Cu3Au-type La3In by PBEsol, harmonic, at constant volume -> PBEsol harmonic phonon heat capacity CV at 298 K 98.8 J/(mol K)
BeH2 (beryllium dihydride) in P4_2/mnm, No. 136 by LDA (remark: doubtful) -> average linear CTE at 300 K 11.48 ppm/°C, in-plane (⊥ c) coefficient of linear thermal expansion at 300 K 17.96 ppm/°C, CTE ∥ c at 300 K -1.460 ppm/°C, overall Grueneisen parameter (T = 300 K) 1.068, isobaric heat capacity at 300 K 28.101 J/(mol K), absolute entropy at 298.15 K 18.525 J/(mol K); vs expt.: BeH2 (phase not stated): standard entropy = 4.2 cal/(mol K) (298 K)
BaNb2O6 (barium metaniobate) in P-3, No. 147 by PBEsol, quasi-harmonic to first order, at constant pressure, with the electrons' part, if any -> heat capacity at constant pressure at 300 K by PBEsol 172.8 J/(mol K)
wurtzite aluminium phosphide (AlP) in P6_3mc, No. 186 by PBEsol -> absolute entropy at 298.15 K 42.98 J/(mol K); vs expt.: AlP (F-43m): standard entropy = 11.3 cal/(mol K) (298 K)
Ni3Si7P10 in Cm, No. 8 by PBEsol, quasi-harmonic to first order, at constant pressure, with the electrons' part, if any -> heat capacity at constant pressure at 300 K by PBEsol 414 J/(mol K)
CeMgHg2 in Fm-3m, No. 225 by PET-OMat, quasi-harmonic to first order, at constant pressure (on a structure that the potential relaxed and DFT didn't) -> heat capacity at constant pressure at 300 K by a learned potential 101.2 J/(mol K)
zircon-type lutetium orthophosphate (LuPO4) by PET-OMAD-S (machine-learned potential) -> lowest optical-branch frequency at the BZ center (negative for an imaginary mode) 95.55 cm^-1, average linear CTE at 300 K -1.224 ppm/°C, in-plane (⊥ c) coefficient of linear thermal expansion at 300 K -0.440 ppm/°C, CTE ∥ c at 300 K -2.792 ppm/°C, overall Grueneisen parameter (T = 300 K) -0.162, isobaric heat capacity at 300 K 103.98 J/(mol K); vs expt.: linear thermal expansion coefficient = 6.2 10⁻⁶/K (zircon, 293 to 1273 K, dilatometer), linear thermal expansion coefficient = 6 10⁻⁶/K (in the basal plane, 298 to 1273 K, high-temperature powder XRD), linear thermal expansion coefficient = 7.2 10⁻⁶/K (along c, 298 to 1273 K, high-temperature powder XRD), heat capacity = 99.72 J/(mol K) (298.15 K, fit to adiabatic and drop calorimetry)
B3N2As in I-4m2, No. 119 by PET-OMAD-S (machine-learned potential) -> lowest optical-branch frequency at the BZ center (negative for an imaginary mode) 277.6 cm^-1, average linear CTE at 300 K 3.425 ppm/°C, in-plane (⊥ c) coefficient of linear thermal expansion at 300 K 5.313 ppm/°C, CTE ∥ c at 300 K -0.351 ppm/°C, overall Grueneisen parameter (T = 300 K) 0.963, isobaric heat capacity at 300 K 77.52 J/(mol K)
YPd5Be2 in I4/mmm, element: Be by a learned potential, harmonic, at constant volume, on a structure that the potential relaxed and DFT didn't -> constant-volume heat capacity CV at 298 K (MLIP, harmonic approximation) 181.6 J/(mol K)
Ga2AlN3 in P3m1 by PBEsol -> absolute entropy at 298.15 K 86.40 J/(mol K)
Hf5Ga3H in P6_3/mcm, No. 193 by a learned potential, quasi-harmonic to first order, at constant pressure, on a structure that the potential relaxed and DFT didn't -> heat capacity at constant pressure at 300 K by a learned potential 214.2 J/(mol K)
CaMgOsH6 in F-43m, No. 216, element: H by a learned potential, harmonic, at constant volume, on a structure that the potential relaxed and DFT didn't -> constant-volume heat capacity CV at 298 K (MLIP, harmonic approximation) 110.7 J/(mol K)
AgAlO2 in P63/mmc by PET-OMAD-S (machine-learned potential) -> lowest optical-branch frequency at the BZ center (negative for an imaginary mode) 52.30 cm^-1, average linear CTE at 300 K 7.621 ppm/°C, in-plane (⊥ c) coefficient of linear thermal expansion at 300 K 9.652 ppm/°C, CTE ∥ c at 300 K 3.560 ppm/°C, overall Grueneisen parameter (T = 300 K) 1.323, isobaric heat capacity at 300 K 74.72 J/(mol K)
wulfenite (lead(II) molybdate) (PbMoO4) by PET-OMAD-S (machine-learned potential) -> lowest optical-branch frequency at the BZ center (negative for an imaginary mode) 63.04 cm^-1, average linear CTE at 300 K 16.37 ppm/°C, overall Grueneisen parameter (T = 300 K) 1.516, isobaric heat capacity at 300 K 121.50 J/(mol K), absolute entropy at 298.15 K 162.90 J/(mol K); vs expt.: linear thermal expansion coefficient = 18.7 10⁻⁶/K (powder, 298 to 1173 K, high-temperature X-ray diffraction), Grüneisen parameter = 1.393 (298 K, Hill average from single-crystal elastic constants, ultrasonic pulse), heat capacity = 119.7 J/(mol K) (298.15 K, evaluated compilation), standard entropy = 166.1 J/(mol K) (wulfenite, 298 K)
CaBiO2Cl in I4mm, No. 107 by PBEsol, harmonic, at constant volume -> PBEsol harmonic phonon heat capacity CV at 298 K 108.0 J/(mol K)
ZnCdTe2 in P-4m2, No. 115 by PBEsol -> average linear CTE at 300 K 6.748 ppm/°C, overall Grueneisen parameter (T = 300 K) 0.721, isobaric heat capacity at 300 K 97.20 J/(mol K), absolute entropy at 298.15 K 176.76 J/(mol K)